First-principles data

We ran PBEsol on α-CuGaO₂ (under an applied pressure of 5 GPa) and found that its minimum optical phonon frequency ω_min at the Γ point (imaginary modes negative) is 126.5 cm-1, its isotropically averaged linear thermal expansion coefficient (TEC) at 300 K is 5.894 ppm/°C, its in-plane (⊥ c) coefficient of linear thermal expansion at 300 K is 8.289 ppm/°C, its CTE ∥ c at 300 K is 1.105 ppm/°C, its average Grüneisen parameter at 300 K is 1.057 and its isobaric heat capacity C_p at T = 300 K is 76.80 J/(mol K).

When TiSeI (#11) (double counting: following, kelvin: 600) is calculated with PBEsol+DMFT at 600 K, the relative DMFT spectral weight of the magnetic ions at the poorer gap edge (taken as 0 for no gap or a gap set by a wide band) is 0.0 % and the electronic heat capacity coefficient by DMFT is 8.4 mJ/(mol K²).

When alpha-KHF₂ (under an applied pressure of 8 GPa) is calculated with PET-OMAD-S (machine-learned potential), the minimum optical phonon frequency ω_min at the Γ point (imaginary modes negative) is 64.43 cm-1, the isotropically averaged linear thermal expansion coefficient (TEC) at 300 K is 23.47 ppm/°C, the average Grüneisen parameter at 300 K is 1.764, the isobaric heat capacity C_p at T = 300 K is 70.44 J/(mol K) and the entropy at 298.15 K is 85.48 J/(mol K). Experiment gives KHF2 (I4/mcm) at ambient pressure a standard entropy of 104 J/(mol K) (298 K). Experiment gives KHF2 (tetragonal, I4/mcm) at ambient pressure a heat capacity of 76.82 J/(mol K) (298 K).

We ran LDA on antifluorite Li₂O and found that its minimum optical phonon frequency ω_min at the Γ point (imaginary modes negative) is 480.7 cm-1, its isotropically averaged linear thermal expansion coefficient (TEC) at 300 K is 17.62 ppm/°C, its average Grüneisen parameter at 300 K is 1.353, its isobaric heat capacity C_p at T = 300 K is 51.63 J/(mol K) and its entropy at 298.15 K is 33.87 J/(mol K). Experimentally, it has a linear thermal expansion coefficient of 33.6 10⁻⁶/K (300 to 1280 K, mean linear coefficient), a heat capacity of 54.09 J/(mol K) (298.15 K, evaluated compilation) and a standard entropy of 37.7 J/(mol K) (cubic, 298 K).

We ran PBEsol on ZnTe (under an applied pressure of 1.5 GPa) and found that its isotropically averaged linear thermal expansion coefficient (TEC) at 300 K is 6.468 ppm/°C, its average Grüneisen parameter at 300 K is 0.761, its isobaric heat capacity C_p at T = 300 K is 48.12 J/(mol K) and its entropy at 298.15 K is 80.90 J/(mol K). Experiment gives ZnTe (F-43m) at ambient pressure a heat capacity of 11.9 cal/(mol K) and a standard entropy of 82.12 J/(mol K) (298 K, from fit to measured heat capacities, calorimetry). Experiment gives ZnTe (sphalerite, F-43m) at ambient pressure a linear thermal expansion coefficient of 8.19 10⁻⁶/K (300 K). Experiment gives ZnTe (zincblende, F-43m) at ambient pressure a Grüneisen parameter of 0.07 (low-temperature limit, from thermal expansion).

We ran a learned potential, harmonic, on a structure that the potential relaxed and DFT didn't on CaAl₂P₂ (#194) and found that its MLIP ratio of the top to the bottom of the first phonon gap (1 if gapless) is 1, its MLIP zero-point energy E_ZPE is 48.3 meV/atom and its vibrational entropy at 298 K from a machine-learning potential is 117.0 J/(mol K).

We ran PET-OMAD-S (machine-learned potential) on B₂AlP₂Sb (#156) and found that its minimum optical phonon frequency ω_min at the Γ point (imaginary modes negative) is 93.55 cm-1, its isotropically averaged linear thermal expansion coefficient (TEC) at 300 K is 4.593 ppm/°C, its in-plane (⊥ c) coefficient of linear thermal expansion at 300 K is 6.447 ppm/°C, its CTE ∥ c at 300 K is 0.886 ppm/°C, its average Grüneisen parameter at 300 K is 0.763 and its isobaric heat capacity C_p at T = 300 K is 113.34 J/(mol K).

When LiAgBr2 (R-3m) (temperature: 300) is calculated with self-consistent phonons (a learned potential corrected by r2SCAN, on DFT's structure as the potential relaxed it when warm), the SCPH lowest static phonon frequency of the superlattice at 300 K with an interatomic potential corrected to the r2SCAN level is 28 cm-1, the lowest cell-doubling ω_static (SCPH, 300 K, r2SCAN-corrected MLP) is 28 cm-1, the lowest static optical phonon frequency at Γ (SCPH, r²SCAN-corrected potential, 300 K) is 45 cm-1, the anharmonicity measure σ^A at 300 K (SCPH, structure relaxed with an r2SCAN-corrected MLIP) is 0.51, the vibrational free energy F_vib at T = 300 K (SCPH, r²SCAN-corrected ML potential) is -61.5 meV/atom and the lattice vibrational entropy at T = 300 K (SCPH, ML force field corrected to r2SCAN) is 179.6 J/(mol K).

When rock-salt LaTe (#225) is calculated with PET-OMAD-S (machine-learned potential), the isotropically averaged linear thermal expansion coefficient (TEC) at 300 K is 6.979 ppm/°C, the average Grüneisen parameter at 300 K is 1.315, the isobaric heat capacity C_p at T = 300 K is 49.36 J/(mol K) and the entropy at 298.15 K is 97.24 J/(mol K). Experiment gives it a linear thermal expansion coefficient of 18 10⁻⁶/K (293 to 573 K, X-ray).

When YTiNbO₆ (#14) is calculated with a learned potential, harmonic, on a structure that the potential relaxed and DFT didn't, the MLIP ratio of the top to the bottom of the first phonon gap (1 if gapless) is 1.05, the MLIP zero-point energy E_ZPE is 71.3 meV/atom and the vibrational entropy at 298 K from a machine-learning potential is 152.1 J/(mol K).

We ran r2SCAN+rVV10, harmonic, at constant volume on Na₂MgF₄ (#55) and found that its harmonic vibrational heat capacity at 298 K calculated with r2SCAN is 149.1 J/(mol K).

We ran PBEsol, harmonic on RbBaAs (#216) (element: Ba) and found that its PBEsol first phonon gap edge ratio (upper/lower, 1 if gapless) is 1, its PBEsol zero-point energy is 15.4 meV/atom, its harmonic lattice entropy at 298 K from PBEsol phonons is 150.0 J/(mol K), its isochoric heat capacity at T = 298 K from harmonic lattice dynamics (DFT-PBEsol) is 73.8 J/(mol K), its Ba-projected mean phonon frequency from PBEsol is 67 cm-1 and its single-axis r.m.s. vibration amplitude of barium at 298 K calculated with the PBEsol functional is 0.138 Å.

We ran PBEsol, quasi-harmonic to first order, at constant pressure on ZrTi₂ (#191) and found that its C_p at 300 K (PBEsol) is 73.5 J/(mol K).

When Al2TeO6 (P42/mnm) (element: Te) is calculated with a learned potential, harmonic, on a structure that the potential relaxed and DFT didn't, the MLIP ratio of the top to the bottom of the first phonon gap (1 if gapless) is 1.01, the MLIP zero-point energy E_ZPE is 91.3 meV/atom, the vibrational entropy at 298 K from a machine-learning potential is 105.3 J/(mol K), the average vibrational frequency of Te from a machine-learning potential is 284 cm-1 and the 1D u_rms (Te, 298 K, ML potential) is 0.042 Å.

When NaAlF4 (P21/m) is calculated with a learned potential, harmonic, at constant volume, on a structure that the potential relaxed and DFT didn't, the constant-volume heat capacity C_V at 298 K (MLIP, harmonic approximation) is 118.2 J/(mol K).

We ran PET-OMAD-S (machine-learned potential) on CoOsAl2 (P4/mmm) and found that its isotropically averaged linear thermal expansion coefficient (TEC) at 300 K is 8.139 ppm/°C, its average Grüneisen parameter at 300 K is 1.748, its isobaric heat capacity C_p at T = 300 K is 88.72 J/(mol K) and its entropy at 298.15 K is 97.72 J/(mol K).

We ran PBEsol on CaCd₂As₂ (#164) and found that its minimum optical phonon frequency ω_min at the Γ point (imaginary modes negative) is 63.82 cm-1, its isotropically averaged linear thermal expansion coefficient (TEC) at 300 K is 15.27 ppm/°C, its in-plane (⊥ c) coefficient of linear thermal expansion at 300 K is 12.70 ppm/°C, its CTE ∥ c at 300 K is 20.42 ppm/°C, its average Grüneisen parameter at 300 K is 1.495 and its isobaric heat capacity C_p at T = 300 K is 122.85 J/(mol K).

We ran PBEsol on rock-salt PbTe (Fm-3m) and found that its isotropically averaged linear thermal expansion coefficient (TEC) at 300 K is 18.55 ppm/°C, its average Grüneisen parameter at 300 K is 2.065, its isobaric heat capacity C_p at T = 300 K is 51.08 J/(mol K) and its entropy at 298.15 K is 109.14 J/(mol K). In the lab, PbTe (Fm-3m) shows a linear thermal expansion coefficient of 19.8 10⁻⁶/K (cubic, 300 K), a Grüneisen parameter of 2.03 (rocksalt, X-ray diffraction), a heat capacity of 50.7 J/(mol K) and a standard entropy of 110 J/(mol K) (298 K).

When Li₃PS₄ (#121) is calculated with r2SCAN, harmonic, at constant volume, the harmonic vibrational heat capacity at 298 K calculated with r2SCAN is 165.6 J/(mol K).

We ran a learned potential, harmonic, at constant volume, on a structure that the potential relaxed and DFT didn't on Ba₅O₄(O₂) (#8) and found that its constant-volume heat capacity C_V at 298 K (MLIP, harmonic approximation) is 249 J/(mol K).

We ran PBEsol on AlB2-type ScB2 (P6/mmm) and found that its isotropically averaged linear thermal expansion coefficient (TEC) at 300 K is 5.593 ppm/°C, its average Grüneisen parameter at 300 K is 1.228, its isobaric heat capacity C_p at T = 300 K is 48.78 J/(mol K) and its entropy at 298.15 K is 32.88 J/(mol K). In experiments on it, the linear thermal expansion coefficient is 7.1 10⁻⁶/K (293 to 873 K, average over directions).

When TiTaC2 (R-3m) is calculated with PBEsol, the entropy at 298.15 K is 64.72 J/(mol K).

We ran PBE on cubic BP (under an applied pressure of 20 GPa) and found that its isotropically averaged linear thermal expansion coefficient (TEC) at 300 K is 1.667 ppm/°C, its average Grüneisen parameter at 300 K is 0.551, its isobaric heat capacity C_p at T = 300 K is 27.12 J/(mol K) and its entropy at 298.15 K is 18.196 J/(mol K). Experiment gives BP (F-43m) at ambient pressure a heat capacity of 29.6 J/(mol K) (300 K). Experiment gives BP (cubic, F-43m) at ambient pressure a standard entropy of 6.4 cal/(mol K) (298 K). Experiment gives BP (zincblende, F-43m) at ambient pressure a linear thermal expansion coefficient of 3.65 10⁻⁶/K.

We ran r2SCAN, harmonic, at constant volume on NbBe₂B₂ (#139) and found that its harmonic vibrational heat capacity at 298 K calculated with r2SCAN is 80.0 J/(mol K).

When Sr₄SnW₂O₁₂ (#148) is calculated with a learned potential, harmonic, at constant volume, on a structure that the potential relaxed and DFT didn't, the constant-volume heat capacity C_V at 298 K (MLIP, harmonic approximation) is 370 J/(mol K).

We ran r2SCAN, harmonic, at constant volume on LiOH (#142) and found that its harmonic vibrational heat capacity at 298 K calculated with r2SCAN is 45.0 J/(mol K). In the lab, LiOH (P4/nmm) shows a heat capacity of 49.6 J/(mol K) (298 K).

We ran PBEsol, quasi-harmonic to first order, at constant pressure on B1 YAs and found that its C_p at 300 K (PBEsol) is 48.2 J/(mol K).

We ran a learned potential, harmonic, on a structure that the potential relaxed and DFT didn't on PdAgH (#123) (element: H) and found that its MLIP ratio of the top to the bottom of the first phonon gap (1 if gapless) is 1.04, its MLIP zero-point energy E_ZPE is 48.1 meV/atom, its vibrational entropy at 298 K from a machine-learning potential is 87.6 J/(mol K), its average vibrational frequency of H from a machine-learning potential is 523 cm-1 and its 1D u_rms (H, 298 K, ML potential) is 0.217 Å.

When beta-NiAl (under an applied pressure of 2.5 GPa) is calculated with PBEsol, the isotropically averaged linear thermal expansion coefficient (TEC) at 300 K is 10.96 ppm/°C, the average Grüneisen parameter at 300 K is 1.891, the isobaric heat capacity C_p at T = 300 K is 45.56 J/(mol K) and the entropy at 298.15 K is 50.26 J/(mol K). In experiments on NiAl (CsCl type, Pm-3m) at ambient pressure, the standard entropy is 12.93 cal/(mol K) (298 K). In experiments on NiAl (Pm-3m) at ambient pressure, the linear thermal expansion coefficient is 15 10⁻⁶/K and the heat capacity is 45.9 J/(mol K) (300 K).

When SrCa₂NSb (#123) is calculated with PET-OMAD-S (machine-learned potential), the isotropically averaged linear thermal expansion coefficient (TEC) at 300 K is 14.63 ppm/°C, the average Grüneisen parameter at 300 K is 1.524, the isobaric heat capacity C_p at T = 300 K is 117.30 J/(mol K) and the entropy at 298.15 K is 168.25 J/(mol K).

We ran PET-OMAD-S (machine-learned potential) on Na4Mg3ZnAs4 (I-42m) and found that its isotropically averaged linear thermal expansion coefficient (TEC) at 300 K is 24.29 ppm/°C, its average Grüneisen parameter at 300 K is 1.392, its isobaric heat capacity C_p at T = 300 K is 291.7 J/(mol K) and its entropy at 298.15 K is 422.5 J/(mol K).

We ran PET-OMAD-S (machine-learned potential) on rock-salt NbC (#225) (under an applied pressure of 2.5 GPa) and found that its isotropically averaged linear thermal expansion coefficient (TEC) at 300 K is 9.328 ppm/°C, its average Grüneisen parameter at 300 K is 2.704, its isobaric heat capacity C_p at T = 300 K is 38.44 J/(mol K) and its entropy at 298.15 K is 40.42 J/(mol K). In experiments on NbC (Fm-3m) at ambient pressure, the heat capacity is 36.8 J/(mol K) (298 K) and the standard entropy is 8.9 cal/(mol K) (298 K). In experiments on NbC (fcc (γ), Fm-3m) at ambient pressure, the linear thermal expansion coefficient is 6.6 10⁻⁶/K.